{"formula": "monoclinic Ag-Al compound Ag3Al5", "sg": "C2/m", "xc": "r2SCAN", "σ_abs/V for a small spherical nanoparticle in water at λ = 400–700 nm [μm²/μm³]": 8.9, "σ_abs/V for a small spherical nanoparticle in water at λ = 700–1350 nm [μm²/μm³]": 1.8}
{"formula": "cubic Mg-Pd-Al compound Mg6Pd7Al16", "sg": "Fm-3m", "xc": "r2SCAN", "ε2 at 3 eV excluding the intraband (Drude) term": 15, "ε2 at 5 eV excluding the intraband (Drude) term": 5.2}
{"formula": "orthorhombic Fe-Rh-Ir compound Fe3Rh3Ir2", "sg": "Pmmm", "xc": "r2SCAN", "orbital-resolved DOS at EF for Fe 3d (eV⁻¹ per Fe atom)": 0.46, "orbital-resolved DOS at EF for Rh 4d (eV⁻¹ per Rh atom)": 0.80, "orbital-resolved DOS at EF for Ir 5d (eV⁻¹ per Ir atom)": 0.73}
{"formula": "tetragonal LaRu2SiAs", "sg": "I4mm", "case": "(001)-plane biaxial strain: +0.5%", "xc": "HSE06", "density of states within about 0.2 eV of the Fermi energy [states/eV per atom]": 0.325}
{"formula": "F-43m YNiSb(110) on F-43m HfPdSn(110)", "xc": "r2SCAN+rVV10", "work of separation (WoS) [J/m2]": 3.68, "minimum interfacial distance [angstrom]": 2.54, "interface dipole potential [eV]": -0.95}
{"formula": "orthorhombic Fe-Co-Pt compound Fe2Co2Pt3", "sg": "Cmmm", "xc": "HSE06", "computed electronic band gap [eV]": 0.0}
{"formula": "β-LiAsSe2", "xc": "r2SCAN+SOC", "remark": "The undoped crystal's own electrons and holes change the coefficient by 10 μV/K or more up to 10¹⁹ per cm³ at 900 K, and the second set's often at heavier doping and lower temperature too. Those values, of which some even have their sign reversed, hang on the gap, and on giving electrons and holes the same relaxation time. r2SCAN usually makes a gap too narrow. HSE06 gives these bands a gap of 1.21 eV", "intrinsic conductivity per unit relaxation time (σ/τ) along the best-conducting principal axis at T = 600 K [×10¹⁸ per Ω m s]": 0.0058, "intrinsic conductivity per unit relaxation time (σ/τ) along the best-conducting principal axis at T = 900 K [×10¹⁸ per Ω m s]": 0.20, "relaxation-time-normalized conductivity at 600 K (undoped, second-highest principal value) [×10¹⁸ per Ω m s]": 0.0013, "relaxation-time-normalized conductivity at 900 K (undoped, second-highest principal value) [×10¹⁸ per Ω m s]": 0.042, "undoped σ/τ along the least conducting axis at 600 K [×10¹⁸ per Ω m s]": 0.00045, "undoped σ/τ along the least conducting axis at 900 K [×10¹⁸ per Ω m s]": 0.012}
{"formula": "CdAu2Br4", "sg": "I-42m", "xc": "HSE06", "computed electronic band gap [eV]": 1.7}
{"formula": "Ba6Si2HBr3", "sg": "C2/m", "xc": "r2SCAN+rVV10", "atomic volume [Å³ per atom]": 37}
{"formula": "In2SbSe5", "sg": "Pm", "xc": "r2SCAN+rVV10", "D_calc [g/cm^3]": 5.57, "E_hull (compound itself excluded from the hull) [meV atom⁻¹]": 34, "E_coh [eV atom⁻¹]": 3.18, "electronic DOS g(EF) [per eV per atom]": 0.07}
{"formula": "tetragonal LiAg2SbS4", "sg": "I-4", "case": "uniaxial strain ε = +0.5% along [110]", "xc": "r2SCAN", "strain energy [meV atom⁻¹]": 0.078, "axial stress under uniaxial loading (tensile positive) [GPa]": 0.212}
{"formula": "KNb5O13", "sg": "Pbcm", "xc": "r2SCAN", "mh* along a [m₀]": 1.4, "effective mass of holes in the b direction [m₀]": 3.9}
{"formula": "monoclinic lithium silver iridium fluoride (LiAgIrF6)", "sg": "C2/c", "xc": "HSE06", "max. abs. magnetic moment per Ir atom (within atomic spheres) [μ_B]": 0.53}
{"formula": "triclinic Sc-Zr-Sn compound ScZr3Sn", "sg": "P-1", "xc": "r2SCAN", "shortest Zr–Zr distance [angstrom]": 3.03, "shortest Sc–Sc distance [angstrom]": 3.05, "nearest-neighbour Zr–Sn distance [angstrom]": 3.07}
{"formula": "orthorhombic PbBiFeTiO6", "sg": "Imm2", "xc": "r2SCAN+U", "hull distance [meV atom⁻¹]": 19, "D_calc [g/cm^3]": 7.65, "formation energy with SOC [eV atom⁻¹]": -1.948}
{"formula": "monoclinic SrCoP2O7", "sg": "P2_1/c", "xc": "r2SCAN+U", "ΔEf [eV atom⁻¹]": -2.6}
{"formula": "monoclinic potassium silver plutonium sulfide (K2AgPu2S6)", "sg": "C2/m", "xc": "HSE06", "computed electronic band gap [eV]": 0.7}
{"formula": "orthorhombic aluminum niobium chloride (AlNbCl8)", "sg": "Cmcm", "xc": "HSE06", "computed electronic band gap [eV]": 3.2}
{"formula": "triclinic manganese vanadium oxide (Mn7V5O16)", "sg": "P-1", "xc": "r2SCAN+U", "remark": "the magnetic order is undecided", "net magnetization [μB/atom]": 0.2}
{"formula": "triclinic calcium molybdenum oxide (Ca2Mo3O8)", "sg": "P-1", "xc": "r2SCAN+U shifted to the HSE06 gap", "computed onset energy in excess of the band gap Eg [eV]": 0.27, "energy at which direct absorption first reaches 10 per micrometre [eV]": 3.89, "direct optical absorption coefficient α at λ = 589 nm [per μm]": 4.7, "maximum theoretical PV efficiency for a 0.5-micrometer-thick absorber (direct absorption only) [%]": 21.1}
{"formula": "Ba2RuO2Se2", "sg": "C2/m", "case": "at 300 K", "xc": "r2SCAN", "κ-weighted median phonon group velocity for transport along the most conductive direction [km/s]": 1.4, "median lifetime of heat-carrying phonons along the direction of highest thermal conductivity [ps]": 8.9}
{"formula": "cubic GaSb", "case": "pressure: 2 GPa", "xc": "HSE06", "computed direct band gap [eV]": 0.981, "observed": "GaSb (zincblende, F-43m) at ambient pressure: band gap = 0.75 eV (300 K, direct)"}
{"formula": "monoclinic HfO2", "sg": "P2_1/c", "case": "palladium interstitial (Pd_i)", "xc": "r2SCAN with HSE06 band edges", "zero-phonon line for hole capture in charge state +1 [eV]": 2.93, "reorganisation energy λ for hole capture by a centre of charge +1 [eV]": 1.31, "mean energy of the phonons coupled to hole capture by a centre of charge +1 [meV]": 54, "lower limit of the Huang-Rhys parameter for hole capture at q = +1": 24.3, "classical barrier height Eb for nonradiative h⁺ capture at q = +1 [eV]": 0.50, "emission peak energy for radiative hole capture in charge state +1 [eV]": 1.63}
{"formula": "2H-SnS2", "xc": "HSE06+D3", "computed minimum direct band gap [eV]": 2.84, "D_calc [g/cm^3]": 4.65, "E_hull (compound itself excluded from the hull) [meV atom⁻¹]": -81, "observed": "smallest direct gap = 2.88 eV (optical measurement), density = 4.5 g/cm³ (hexagonal)"}